- H2IRbSe (Pmma, #51): DFT (r2SCAN) lattice parameter along the a axis 10.15 Å, b-axis length 5.323 Å, c 6.256 Å, calculated density 2.883 g/cc, average nearest-neighbor distance 2.188 Å, average distance d_avg from Se to the 2 nearest atoms 1.480 Å
- Ga2YZn6 (P4/mmm, #123), Ca dopant on an Y site, 1 in 4: DFT (r2SCAN) lattice parameter along the a axis 4.035 Å, c 9.046 Å, ⟨d_NN⟩ (dopant site, 16-fold coordination) 3.259 Å, per-atom volume change ΔV/V_0 0.591 %
- Al4Ga2InP7 (Imm2, #44): DFT (r2SCAN) lattice parameter along the a axis 3.908 Å, b-axis length 3.911 Å, c 38.75 Å
- pentasilver orthoperiodate (R-3c, #167): DFT (r2SCAN) lattice parameter along the a axis 5.900 Å, c 32.557 Å [experimental value: a = 5.937, c = 32.147 Å (diffraction)]
- Ca3Tl3SeS2Cl3 (Cm), -1% uniaxial strain along [100]: r²SCAN+rVV10 lattice parameter along the a axis 6.989 Å, b-axis length 12.26 Å, c 8.166 Å, calculated density 4.867 g/cc, average nearest-neighbor distance 2.837 Å, shortest Se nearest-neighbour distance 2.905 Å
- rock-salt tin monotelluride: BEEF-vdW lattice parameter along the a axis 6.484 Å [experimental value: a = 6.32 Å (room-temperature powder XRD)]
- AlAsIn2P2 (I-4m2, #119), -0.8% biaxial strain in the (001) plane: DFT (r2SCAN) lattice parameter along the a axis 4.080 Å, c 17.63 Å, calculated density 4.453 g/cc, average nearest-neighbor distance 2.484 Å, shortest In nearest-neighbour distance 2.550 Å, largest In–ligand distance in the first coordination shell 2.598 Å
- CoITe (Pmmn, #59), +0.8% uniaxial strain along [100]: r²SCAN+rVV10 lattice parameter along the a axis 3.802 Å, b-axis length 5.049 Å, c 8.236 Å, calculated density 6.585 g/cc, average nearest-neighbor distance 2.555 Å, shortest I nearest-neighbour distance 2.596 Å
- Pd4Ag3Ga (I4/mmm): DFT (r2SCAN) lattice parameter along the a axis 4.209 Å, c 14.11 Å, calculated density 10.88 g/cc, average nearest-neighbor distance 2.711 Å, shortest interatomic distance d_min 2.677 Å
- indium(II) sulfide (I4/mmm, #139): hybrid DFT (HSE06) lattice parameter along the a axis 3.983 Å, c 11.21 Å, calculated density 5.487 g/cc, average nearest-neighbor distance 2.506 Å, shortest S nearest-neighbour distance 2.506 Å, largest S–ligand distance in the first coordination shell 2.833 Å [experimental value: InS (orthorhombic, Pnnm): density = 5.2 g/cm³ (298 K)]
- F6NO2V (Cmmm, #65), at 2 GPa: r²SCAN+D3(BJ) lattice parameter along the a axis 6.630 Å, c 5.345 Å, calculated density 3.084 g/cc, average nearest-neighbor distance 1.577 Å
- AsHf2Mg2Sb (Cmcm, #63), -1% biaxial strain in the (001) plane: DFT (r2SCAN) lattice parameter along the a axis 5.931 Å, b-axis length 14.28 Å, c 6.012 Å, calculated density 7.856 g/cc, average nearest-neighbor distance 2.793 Å, shortest Mg nearest-neighbour distance 2.742 Å
- copper: optB86b-vdW lattice parameter along the a axis 3.601 Å [experimental value: a = 3.615 Å (polycrystal, electropolished, commercial-purity copper M1, X-ray diffraction)]
- As5Ga6P (Cm, #8), -1% biaxial strain in the (010) plane: DFT (r2SCAN) lattice parameter along the a axis 6.825 Å, b-axis length 12.01 Å, c 6.824 Å, calculated density 5.190 g/cc, average nearest-neighbor distance 2.401 Å, shortest P nearest-neighbour distance 2.362 Å
- As2GaIn3P2 (Pmm2, #25): DFT (r2SCAN) lattice parameter along the a axis 4.165 Å, b-axis length 4.154 Å, c 11.84 Å, calculated density 5.074 g/cc, average nearest-neighbor distance 2.530 Å, average distance d_avg from P to the 4 nearest atoms 2.526 Å
- AuLaO3 (P2_1/m, #11): DFT (r2SCAN) lattice parameter along the a axis 3.971 Å, b-axis length 6.595 Å, c 6.221 Å, calculated density 8.086 g/cc, average nearest-neighbor distance 2.083 Å, conventional unit cell angle β 104.6 °
- Ca4N2Pd (Cmcm, #63): hybrid DFT (HSE06) lattice parameter along the a axis 3.694 Å, b-axis length 12.11 Å, c 12.34 Å
- delafossite CuLaO2 (R-3m, #166): rVV10 lattice parameter along the a axis 3.876 Å, c 17.123 Å [experimental value: a = 3.833, c = 17.092 Å (delafossite)]
- tetragonal perovskite O3PbV, N dopant on an O site (1-fold site), 8.33% N: DFT (r2SCAN) lattice parameter along the a axis 3.775 Å, c 4.719 Å, mean separation between the doped site and its nearest neighbour (NN) 1.632 Å, per-atom volume change ΔV/V_0 -1.603 %
- AgAuGa4In2La2 (C2, #5), +1.6% biaxial strain in the (001) plane: DFT (r2SCAN) lattice parameter along the a axis 6.335 Å, b-axis length 11.53 Å, c 6.191 Å, calculated density 8.018 g/cc, average nearest-neighbor distance 2.742 Å, shortest Au nearest-neighbour distance 2.514 Å
- Hg2P4SiSn (I-4, #82), Te dopant on a P site, 1 in 16: DFT (r2SCAN) lattice parameter along the a axis 5.849 Å, c 11.23 Å, ⟨d_NN⟩ (dopant site, 4-fold coordination) 2.824 Å, per-atom volume change ΔV/V_0 3.313 %
- Al2NbO8Ta (C2, #5): DFT (r2SCAN) lattice parameter along the a axis 6.308 Å, b-axis length 10.10 Å, c 4.697 Å
- Mg2PbSb4Si (I-4, #82), +0.8% biaxial strain in the (001) plane: DFT (r2SCAN) lattice parameter along the a axis 6.543 Å, c 12.49 Å, calculated density 4.787 g/cc, average nearest-neighbor distance 2.693 Å, shortest Si nearest-neighbour distance 2.590 Å, largest Si–ligand distance in the first coordination shell 2.590 Å
- CuPt-type AlInP2, -1% biaxial strain in the (0001) plane: DFT (r2SCAN) lattice parameter along the a axis 3.977 Å, c 19.84 Å, calculated density 3.735 g/cc, average nearest-neighbor distance 2.402 Å, shortest P nearest-neighbour distance 2.352 Å, largest P–ligand distance in the first coordination shell 2.554 Å
- Nb4Rh5V (P4/mmm, #123), +0.75% biaxial strain in the (001) plane: DFT (r2SCAN) lattice parameter along the a axis 2.852 Å, c 18.84 Å, calculated density 10.15 g/cc, average nearest-neighbor distance 2.728 Å, shortest V nearest-neighbour distance 2.595 Å, largest V–ligand distance in the first coordination shell 2.852 Å
- Ag2GeIn2Se6 (Cc, #9): BEEF-vdW lattice parameter along the a axis 13.138 Å, b-axis length 7.770 Å, c 13.064 Å, β angle 109.24 ° [experimental value: a = 12.692, b = 7.492, c = 12.644 Å (on the paper's own axes)]
- Tl3FeCl5 (Fmmm), Mn substituting for Tl (9-fold site), 1 in 12: DFT-PBEsol lattice parameter along the a axis 11.72 Å, b-axis length 11.35 Å, c 14.52 Å, ⟨d_NN⟩ (dopant site, 9-fold coordination) 3.292 Å, per-atom volume change ΔV/V_0 -0.377 %
- CoHfInIr (F-43m, #216), Rh dopant on a Co site, 1 in 8: DFT-PBEsol lattice parameter along the a axis 6.346 Å, ⟨d_NN⟩ (dopant site, 8-fold coordination) 2.777 Å, per-atom volume change ΔV/V_0 0.637 %
- Bi2OS2 (P4/nmm, #129), -2.25% biaxial strain in the (001) plane: HSE06+D3 lattice parameter along the a axis 3.841 Å, c 14.25 Å, calculated density 7.866 g/cc, average nearest-neighbor distance 2.473 Å, shortest O nearest-neighbour distance 2.307 Å, largest O–ligand distance in the first coordination shell 2.307 Å [experimental value: unstrained Bi2OS2 (tetragonal layered, CeOBiS2 type, P4/nmm): a = 3.961, c = 13.802 Å (300 K, synchrotron powder XRD)]
- Pt4Zn3Ga (C2/m), Tl substituting for Ga, 1 in 4: DFT (r2SCAN) lattice parameter along the a axis 5.716 Å, b-axis length 5.707 Å, c 7.684 Å, ⟨d_NN⟩ (dopant site, 12-fold coordination) 2.812 Å, per-atom volume change ΔV/V_0 1.901 %
- CdSc2O4 (Fd-3m), at 4 GPa: hybrid DFT (HSE06) lattice parameter along the a axis 8.946 Å, calculated density 4.941 g/cc, average nearest-neighbor distance 2.117 Å, mean Sc-site bond distance (CN = 6) 2.108 Å
- C3Mo4Si (Pmm2, #25): DFT (r2SCAN) lattice parameter along the a axis 2.976 Å, b-axis length 5.947 Å, c 5.212 Å, calculated density 8.063 g/cc, average nearest-neighbor distance 2.233 Å